{"formula": "V2IrC", "sg": "No. 160", "xc": "r2SCAN", "remark": "metallic, and in good metals electrons carry most of the heat", "electronic contribution to the thermal conductivity at 300 K (Wiedemann–Franz law) [W/(m K)]": 36, "bulk/shear modulus ratio": 1.86, "longitudinal speed of sound [km/s]": 6.69, "transverse wave speed c_T [km/s]": 3.74, "average speed of sound [km/s]": 4.17, "Debye temperature (Θ_D) [K]": 551, "amorphous limit of the lattice thermal conductivity [W/(m K)]": 1.6}
{"formula": "Cu3Ag", "sg": "P4/nmm", "xc": "r2SCAN", "remark": "metallic, and in good metals electrons carry most of the heat", "electronic contribution to the thermal conductivity at 300 K (Wiedemann–Franz law) [W/(m K)]": 290, "bulk/shear modulus ratio": 5.01, "longitudinal speed of sound [km/s]": 4.30, "transverse wave speed c_T [km/s]": 1.71, "average speed of sound [km/s]": 1.93, "Debye temperature (Θ_D) [K]": 245, "amorphous limit of the lattice thermal conductivity [W/(m K)]": 0.78}
{"formula": "Ti3VC4", "sg": "No. 65", "xc": "r2SCAN", "remark": "metallic, and in good metals electrons carry most of the heat", "electronic contribution to the thermal conductivity at 300 K (Wiedemann–Franz law) [W/(m K)]": 30, "bulk/shear modulus ratio": 1.34, "longitudinal speed of sound [km/s]": 10.4, "transverse wave speed c_T [km/s]": 6.34, "average speed of sound [km/s]": 7.01, "Debye temperature (Θ_D) [K]": 975, "amorphous limit of the lattice thermal conductivity [W/(m K)]": 2.8}
{"formula": "Ag9ZnIn2", "sg": "No. 123", "xc": "r2SCAN", "remark": "metallic, and in good metals electrons carry most of the heat", "electronic contribution to the thermal conductivity at 300 K (Wiedemann–Franz law) [W/(m K)]": 110, "bulk/shear modulus ratio": 4.03, "longitudinal speed of sound [km/s]": 3.59, "transverse wave speed c_T [km/s]": 1.55, "average speed of sound [km/s]": 1.75, "Debye temperature (Θ_D) [K]": 200, "amorphous limit of the lattice thermal conductivity [W/(m K)]": 0.55}
{"formula": "TbRu2Si2", "sg": "No. 139", "xc": "r2SCAN", "remark": "metallic, and in good metals electrons carry most of the heat", "electronic contribution to the thermal conductivity at 300 K (Wiedemann–Franz law) [W/(m K)]": 49, "bulk/shear modulus ratio": 1.83, "longitudinal speed of sound [km/s]": 5.76, "transverse wave speed c_T [km/s]": 3.24, "average speed of sound [km/s]": 3.61, "Debye temperature (Θ_D) [K]": 421, "amorphous limit of the lattice thermal conductivity [W/(m K)]": 1.0}
{"formula": "C15 ZrMo2", "sg": "Fd-3m", "xc": "r2SCAN", "remark": "metallic, and in good metals electrons carry most of the heat", "electronic contribution to the thermal conductivity at 300 K (Wiedemann–Franz law) [W/(m K)]": 56, "bulk/shear modulus ratio": 3.24, "longitudinal speed of sound [km/s]": 5.68, "transverse wave speed c_T [km/s]": 2.66, "average speed of sound [km/s]": 2.99, "Debye temperature (Θ_D) [K]": 338, "amorphous limit of the lattice thermal conductivity [W/(m K)]": 0.88, "experimental value": "longitudinal speed of sound = 5.733 km/s (polycrystal, 99.3% dense, ultrasonic), transverse speed of sound = 2.76 km/s (on a polycrystal)"}
{"formula": "LaPd2In2", "sg": "No. 11", "xc": "r2SCAN", "remark": "metallic, and in good metals electrons carry most of the heat", "electronic contribution to the thermal conductivity at 300 K (Wiedemann–Franz law) [W/(m K)]": 15, "bulk/shear modulus ratio": 6.35, "longitudinal speed of sound [km/s]": 3.60, "transverse wave speed c_T [km/s]": 1.30, "average speed of sound [km/s]": 1.47, "Debye temperature (Θ_D) [K]": 154, "amorphous limit of the lattice thermal conductivity [W/(m K)]": 0.43}
{"formula": "ScHfN2", "sg": "No. 166", "xc": "r2SCAN", "remark": "metallic, and in good metals electrons carry most of the heat", "electronic contribution to the thermal conductivity at 300 K (Wiedemann–Franz law) [W/(m K)]": 67, "bulk/shear modulus ratio": 1.31, "longitudinal speed of sound [km/s]": 7.35, "transverse wave speed c_T [km/s]": 4.52, "average speed of sound [km/s]": 4.98, "Debye temperature (Θ_D) [K]": 658, "amorphous limit of the lattice thermal conductivity [W/(m K)]": 1.8}
{"formula": "YRh2Si", "sg": "No. 194", "xc": "r2SCAN", "remark": "metallic, and in good metals electrons carry most of the heat", "electronic contribution to the thermal conductivity at 300 K (Wiedemann–Franz law) [W/(m K)]": 20, "bulk/shear modulus ratio": 2.17, "longitudinal speed of sound [km/s]": 5.78, "transverse wave speed c_T [km/s]": 3.09, "average speed of sound [km/s]": 3.45, "Debye temperature (Θ_D) [K]": 403, "amorphous limit of the lattice thermal conductivity [W/(m K)]": 1.0}
{"formula": "Mo5Pt3", "sg": "Cmmm", "xc": "r2SCAN", "remark": "metallic, and in good metals electrons carry most of the heat", "electronic contribution to the thermal conductivity at 300 K (Wiedemann–Franz law) [W/(m K)]": 26, "bulk/shear modulus ratio": 2.17, "longitudinal speed of sound [km/s]": 5.67, "transverse wave speed c_T [km/s]": 3.03, "average speed of sound [km/s]": 3.38, "Debye temperature (Θ_D) [K]": 406, "amorphous limit of the lattice thermal conductivity [W/(m K)]": 1.1}
{"formula": "Ni3Ti-type TiPd3", "case": "at 300 kelvin", "xc": "r2SCAN", "remark": "metallic, and in good metals electrons carry most of the heat; the lattice part leaves out scattering by electrons, so may be too high", "electronic contribution to the thermal conductivity at 300 K (Wiedemann–Franz law) [W/(m K)]": 20, "lattice thermal conductivity along the a axis [W/(m K)]": 4.3, "κ_L along b [W/(m K)]": 4.3, "κ_ph ∥ c [W/(m K)]": 3.7}
{"formula": "TbRhSn", "sg": "No. 189", "xc": "r2SCAN", "remark": "metallic, and in good metals electrons carry most of the heat", "electronic contribution to the thermal conductivity at 300 K (Wiedemann–Franz law) [W/(m K)]": 11, "bulk/shear modulus ratio": 2.86, "longitudinal speed of sound [km/s]": 4.13, "transverse wave speed c_T [km/s]": 2.02, "average speed of sound [km/s]": 2.26, "Debye temperature (Θ_D) [K]": 244, "amorphous limit of the lattice thermal conductivity [W/(m K)]": 0.60}
{"formula": "molybdenum nickel boride", "sg": "No. 71", "xc": "r2SCAN", "remark": "metallic, and in good metals electrons carry most of the heat", "electronic contribution to the thermal conductivity at 300 K (Wiedemann–Franz law) [W/(m K)]": 31, "bulk/shear modulus ratio": 1.61, "longitudinal speed of sound [km/s]": 8.07, "transverse wave speed c_T [km/s]": 4.70, "average speed of sound [km/s]": 5.21, "Debye temperature (Θ_D) [K]": 715, "amorphous limit of the lattice thermal conductivity [W/(m K)]": 2.1}
{"formula": "BaZn2Al2", "sg": "No. 139", "xc": "r2SCAN", "remark": "metallic, and in good metals electrons carry most of the heat", "PBEsol Wiedemann-Franz electronic thermal conductivity κ_el at 300 K [W/(m K)]": 41, "bulk/shear modulus ratio": 1.72, "longitudinal speed of sound [km/s]": 4.43, "transverse wave speed c_T [km/s]": 2.54, "average speed of sound [km/s]": 2.82, "Debye temperature (Θ_D) [K]": 296, "amorphous limit of the lattice thermal conductivity [W/(m K)]": 0.66}
{"formula": "LaAl4", "sg": "No. 139", "xc": "r2SCAN", "remark": "metallic, and in good metals electrons carry most of the heat", "electronic contribution to the thermal conductivity at 300 K (Wiedemann–Franz law) [W/(m K)]": 31, "bulk/shear modulus ratio": 2.51, "longitudinal speed of sound [km/s]": 5.38, "transverse wave speed c_T [km/s]": 2.74, "average speed of sound [km/s]": 3.07, "Debye temperature (Θ_D) [K]": 330, "amorphous limit of the lattice thermal conductivity [W/(m K)]": 0.79}
{"formula": "C15 NbCr2", "sg": "No. 227", "xc": "r2SCAN", "remark": "metallic, and in good metals electrons carry most of the heat", "electronic contribution to the thermal conductivity at 300 K (Wiedemann–Franz law) [W/(m K)]": 13, "bulk/shear modulus ratio": 3.83, "longitudinal speed of sound [km/s]": 6.44, "transverse wave speed c_T [km/s]": 2.83, "average speed of sound [km/s]": 3.20, "Debye temperature (Θ_D) [K]": 397, "amorphous limit of the lattice thermal conductivity [W/(m K)]": 1.2, "experimental value": "mean speed of sound = 3.695 km/s (from measured elastic moduli), Debye temperature = 454 K"}
{"formula": "ZrNiCu4", "sg": "No. 216", "xc": "r2SCAN", "remark": "metallic, and in good metals electrons carry most of the heat", "electronic contribution to the thermal conductivity at 300 K (Wiedemann–Franz law) [W/(m K)]": 29, "bulk/shear modulus ratio": 2.57, "longitudinal speed of sound [km/s]": 5.40, "transverse wave speed c_T [km/s]": 2.73, "average speed of sound [km/s]": 3.06, "Debye temperature (Θ_D) [K]": 388, "amorphous limit of the lattice thermal conductivity [W/(m K)]": 1.1}
{"formula": "Co2AlGe2", "sg": "No. 164", "xc": "r2SCAN", "remark": "metallic, and in good metals electrons carry most of the heat", "electronic contribution to the thermal conductivity at 300 K (Wiedemann–Franz law) [W/(m K)]": 53, "bulk/shear modulus ratio": 2.05, "longitudinal speed of sound [km/s]": 5.88, "transverse wave speed c_T [km/s]": 3.20, "average speed of sound [km/s]": 3.57, "Debye temperature (Θ_D) [K]": 449, "amorphous limit of the lattice thermal conductivity [W/(m K)]": 1.2}
{"formula": "ScMgAg2", "sg": "Fm-3m", "xc": "r2SCAN", "remark": "metallic, and in good metals electrons carry most of the heat", "electronic contribution to the thermal conductivity at 300 K (Wiedemann–Franz law) [W/(m K)]": 53, "bulk/shear modulus ratio": 2.53, "longitudinal speed of sound [km/s]": 4.44, "transverse wave speed c_T [km/s]": 2.26, "average speed of sound [km/s]": 2.53, "Debye temperature (Θ_D) [K]": 283, "amorphous limit of the lattice thermal conductivity [W/(m K)]": 0.70}
{"formula": "LuPtIn", "sg": "P-62m", "xc": "r2SCAN", "remark": "metallic, and in good metals electrons carry most of the heat", "electronic contribution to the thermal conductivity at 300 K (Wiedemann–Franz law) [W/(m K)]": 21, "bulk/shear modulus ratio": 2.94, "longitudinal speed of sound [km/s]": 3.64, "transverse wave speed c_T [km/s]": 1.76, "average speed of sound [km/s]": 1.98, "Debye temperature (Θ_D) [K]": 214, "amorphous limit of the lattice thermal conductivity [W/(m K)]": 0.53}
{"formula": "VMo5Ge2", "sg": "No. 115", "xc": "r2SCAN", "remark": "metallic, and in good metals electrons carry most of the heat", "electronic contribution to the thermal conductivity at 300 K (Wiedemann–Franz law) [W/(m K)]": 34, "bulk/shear modulus ratio": 1.89, "longitudinal speed of sound [km/s]": 6.62, "transverse wave speed c_T [km/s]": 3.69, "average speed of sound [km/s]": 4.10, "Debye temperature (Θ_D) [K]": 499, "amorphous limit of the lattice thermal conductivity [W/(m K)]": 1.3}
{"formula": "Hf3ZrN", "sg": "No. 8", "xc": "r2SCAN", "remark": "metallic, and in good metals electrons carry most of the heat", "PBEsol Wiedemann-Franz electronic thermal conductivity κ_el at 300 K [W/(m K)]": 7.0, "bulk/shear modulus ratio": 1.93, "longitudinal speed of sound [km/s]": 4.52, "transverse wave speed c_T [km/s]": 2.50, "average speed of sound [km/s]": 2.79, "Debye temperature (Θ_D) [K]": 312, "amorphous limit of the lattice thermal conductivity [W/(m K)]": 0.75}
{"formula": "NbNi6Al", "sg": "No. 123", "xc": "r2SCAN", "remark": "metallic, and in good metals electrons carry most of the heat", "electronic contribution to the thermal conductivity at 300 K (Wiedemann–Franz law) [W/(m K)]": 43, "bulk/shear modulus ratio": 1.99, "longitudinal speed of sound [km/s]": 6.51, "transverse wave speed c_T [km/s]": 3.57, "average speed of sound [km/s]": 3.98, "Debye temperature (Θ_D) [K]": 526, "amorphous limit of the lattice thermal conductivity [W/(m K)]": 1.5}
{"formula": "WC-type NbN", "sg": "P-6m2", "case": "at 300 K", "xc": "r2SCAN", "remark": "metallic, and in good metals electrons carry most of the heat; the lattice part leaves out scattering by electrons, so may be too high", "PBEsol Wiedemann-Franz electronic thermal conductivity κ_el at 300 K [W/(m K)]": 24, "lattice thermal conductivity along the a axis [W/(m K)]": 180, "κ_L along b [W/(m K)]": 180, "κ_ph ∥ c [W/(m K)]": 200, "experimental value": "NbN (cubic, Fm-3m): thermal conductivity = 4.3 W/(m K); NbN (phase not stated): thermal conductivity = 4.2 W/(m K) (approximate value)"}
{"formula": "B1 titanium carbide", "xc": "r2SCAN", "remark": "metallic, and in good metals electrons carry most of the heat", "electronic contribution to the thermal conductivity at 300 K (Wiedemann–Franz law) [W/(m K)]": 63, "bulk/shear modulus ratio": 1.37, "longitudinal speed of sound [km/s]": 10.3, "transverse wave speed c_T [km/s]": 6.27, "average speed of sound [km/s]": 6.93, "Debye temperature (Θ_D) [K]": 953, "amorphous limit of the lattice thermal conductivity [W/(m K)]": 2.7, "experimental value": "longitudinal speed of sound = 10.03 km/s (298 K), transverse speed of sound = 6.1 km/s (ceramic, 96% dense, pulse-echo ultrasonic), Debye temperature = 929 K (300 K)"}
{"formula": "LaZrNi2Ge2", "sg": "No. 164", "xc": "r2SCAN", "remark": "metallic, and in good metals electrons carry most of the heat", "PBEsol Wiedemann-Franz electronic thermal conductivity κ_el at 300 K [W/(m K)]": 14, "bulk/shear modulus ratio": 1.88, "longitudinal speed of sound [km/s]": 5.17, "transverse wave speed c_T [km/s]": 2.88, "average speed of sound [km/s]": 3.21, "Debye temperature (Θ_D) [K]": 362, "amorphous limit of the lattice thermal conductivity [W/(m K)]": 0.87}
{"formula": "Y3Ni6Ga2", "sg": "Im-3m", "xc": "r2SCAN", "remark": "metallic, and in good metals electrons carry most of the heat", "electronic contribution to the thermal conductivity at 300 K (Wiedemann–Franz law) [W/(m K)]": 7.4, "bulk/shear modulus ratio": 1.95, "longitudinal speed of sound [km/s]": 5.08, "transverse wave speed c_T [km/s]": 2.81, "average speed of sound [km/s]": 3.13, "Debye temperature (Θ_D) [K]": 371, "amorphous limit of the lattice thermal conductivity [W/(m K)]": 0.95}
{"formula": "Sc2ZrRu3Si3", "sg": "No. 38", "xc": "r2SCAN", "remark": "metallic, and in good metals electrons carry most of the heat", "electronic contribution to the thermal conductivity at 300 K (Wiedemann–Franz law) [W/(m K)]": 13, "bulk/shear modulus ratio": 1.70, "longitudinal speed of sound [km/s]": 6.87, "transverse wave speed c_T [km/s]": 3.95, "average speed of sound [km/s]": 4.38, "Debye temperature (Θ_D) [K]": 523, "amorphous limit of the lattice thermal conductivity [W/(m K)]": 1.3}
{"formula": "Pd2In", "sg": "Pnma", "case": "at 300 K", "xc": "r2SCAN", "remark": "metallic, and in good metals electrons carry most of the heat; the lattice part leaves out scattering by electrons, so may be too high", "electronic contribution to the thermal conductivity at 300 K (Wiedemann–Franz law) [W/(m K)]": 68, "lattice thermal conductivity along the a axis [W/(m K)]": 1.8, "κ_L along b [W/(m K)]": 1.8, "κ_ph ∥ c [W/(m K)]": 2.2}
{"formula": "BaAuAl2", "sg": "Cmcm", "xc": "r2SCAN", "remark": "metallic, and in good metals electrons carry most of the heat", "electronic contribution to the thermal conductivity at 300 K (Wiedemann–Franz law) [W/(m K)]": 28, "bulk/shear modulus ratio": 1.76, "longitudinal speed of sound [km/s]": 3.86, "transverse wave speed c_T [km/s]": 2.19, "average speed of sound [km/s]": 2.44, "Debye temperature (Θ_D) [K]": 247, "amorphous limit of the lattice thermal conductivity [W/(m K)]": 0.53}
{"formula": "HfRh2Zn", "sg": "P4/mmm", "xc": "r2SCAN", "remark": "metallic, and in good metals electrons carry most of the heat", "electronic contribution to the thermal conductivity at 300 K (Wiedemann–Franz law) [W/(m K)]": 58, "bulk/shear modulus ratio": 2.37, "longitudinal speed of sound [km/s]": 5.00, "transverse wave speed c_T [km/s]": 2.60, "average speed of sound [km/s]": 2.91, "Debye temperature (Θ_D) [K]": 351, "amorphous limit of the lattice thermal conductivity [W/(m K)]": 0.93}
{"formula": "HfVGe", "sg": "No. 129", "xc": "r2SCAN", "remark": "metallic, and in good metals electrons carry most of the heat", "electronic contribution to the thermal conductivity at 300 K (Wiedemann–Franz law) [W/(m K)]": 46, "bulk/shear modulus ratio": 1.74, "longitudinal speed of sound [km/s]": 5.07, "transverse wave speed c_T [km/s]": 2.89, "average speed of sound [km/s]": 3.21, "Debye temperature (Θ_D) [K]": 376, "amorphous limit of the lattice thermal conductivity [W/(m K)]": 0.93}